When Cu69Hf31 metallic glass is calculated with r2SCAN (remark: a learned potential made the glass; this method failed its lab check), the κ_e + κ_ph at 300 K is 4.90 W/mK, the electronic contribution to the thermal conductivity at 300 K is 4.40 W/mK and the κ_L(300 K) is 0.50 W/mK.

When Sc3AsS2 (Immm, no. 71) is calculated with LDA (remark: doubtful: it includes the strain energy of another functional's geometry), the formation enthalpy is -2.00 eV atom⁻¹.

We ran r²SCAN+rVV10 on InCrTe2 (R-3m) and found that its avg. Bader vol. (In) is 24.3 Å^3, its avg. Bader vol. (Cr) is 13.5 Å^3 and its avg. Bader vol. (Te) is 34.5 Å^3.

We ran r²SCAN+rVV10 on Pb2Cu(OH)2Cl3 (I41/acd, no. 142) and found that its main component V_zz of the EFG tensor at O is 9.72 ×10²¹ V/m², its asymmetry parameter η of the O EFG tensor is 0.07, its O NQCC (absolute value) is 6.02 MHz, its highest nuclear quadrupole resonance frequency of oxygen is 1.80 MHz, its main component V_zz of the EFG tensor at H is 4.04 ×10²¹ V/m² and its asymmetry parameter η of the H EFG tensor is 0.00.

When Hf3Mn2Ga (P4/mmm, no. 123) is calculated with r2SCAN, the DOS(E_F) is 0.49 per eV per atom.

When Sn2VF8 (C2/m, no. 12) is calculated with r²SCAN+U+rVV10, the V-site μ_spin magnitude (incl. SOC) is 0.77 μB and the net μ_spin (SOC) is 1.00 μB per formula unit.

When Zr3Au4Al2 (C2/m) is calculated with r2SCAN, the elastic tensor component C44 is 57.2 GPa, the elastic tensor component C55 is 57.4 GPa, the elastic tensor component C66 is 70.2 GPa, the elastic tensor component C15 is -28.9 GPa, the elastic tensor component C25 is -4.5 GPa and the elastic tensor component C35 is -26.2 GPa.

When Pr4O4(AsO4)Br (P42/m, no. 84) is calculated with r2SCAN, the effective mass of electrons is 0.48 m0.

We ran r²SCAN and r²SCAN+rVV10 on TiO(IO3)2 (Cmc21, no. 36) (remark: signs depend on the cell's orientation) and found that its ionic contribution to the Pockels coefficient r33 is 22.2 pm/V, its ionic contribution to the Pockels coefficient r13 is 7.09 pm/V, its ionic contribution to the Pockels coefficient r51 is 3.42 pm/V, its ionic contribution to the Pockels coefficient r23 is 1.90 pm/V and its ionic contribution to the Pockels coefficient r42 is 1.04 pm/V.

We ran HSE06 on BaMg2As2 (Fddd) and found that its calculated energy gap is 1.42 eV.

We ran r²SCAN with HSE06 band edges on V_S in ZnGaAsS (R3m, no. 160) (in the growth that favours it most) (remark: further charges may be stable) and found that its E_form at the VBM (q = -4) is 9.36 eV.

When scandium phosphate (ScPO4) (P21/c, no. 14) (on the lattice of ScSbO4) is calculated with r²SCAN+rVV10, the calculated energy gap is 2.70 eV. Experimentally, unstrained ScPO4 (I41/amd) has an optical gap of 7.5 eV (powder, exciton peak in VUV luminescence excitation spectrum).